Computed values

At the optB86b-vdW level, SbI [C2/m] shows a calculated bandgap of 0.79 eV.

According to optB86b-vdW, CaAl2Si2O7(OH)2·H2O [Cmcm, no. 63] has a calculated bandgap of 5.29 eV.

At the DFT-HSE06 level, NaLi3Be2Te2S2 [Cm] shows a calculated bandgap of 3.47 eV.

According to DFT-HSE06, bixbyite Y2O3 has a calculated bandgap of 5.65 eV. In experiments on Y2O3 (Ia-3), the band gap is 5.6 eV (approximate value).

According to mBEEF, Mg4GaPb5 [P4/mmm, no. 123] has a calculated bandgap of 0.00 eV.

According to r2SCAN+rVV10, KAgZrTeSeS [P21/m, no. 11] has a calculated bandgap of 0.74 eV.

At the DFT-r2SCAN level, Pd12AlSn3 [P4/mmm, no. 123] shows a calculated bandgap of 0.00 eV.

At the DFT-HSE06 level, B20 RuGe [P213, no. 198] (under uniaxial strain of -1% in the [001] direction) (remark: doubtful) shows a calculated bandgap of 0.52 eV. Experiment gives unstrained RuGe (B20 cubic, P213) a band gap of 0.15 eV (ceramic, electrical resistivity).

At the DFT-HSE06 level, MgMnCo4Au2N2 [I4/mmm, no. 139] shows a calculated bandgap of 0.00 eV.

At the DFT-HSE06 level, PoS [P1, no. 1] shows a calculated bandgap of 1.13 eV.

According to DFT-HSE06, a random alloy of Cu1.25Au0.75O [Pn-3m] has a calculated bandgap of 1.57 eV.

At the DFT-r2SCAN level, Cs2CrCl4 [I4/mmm, no. 139] shows a calculated bandgap of 0.00 eV.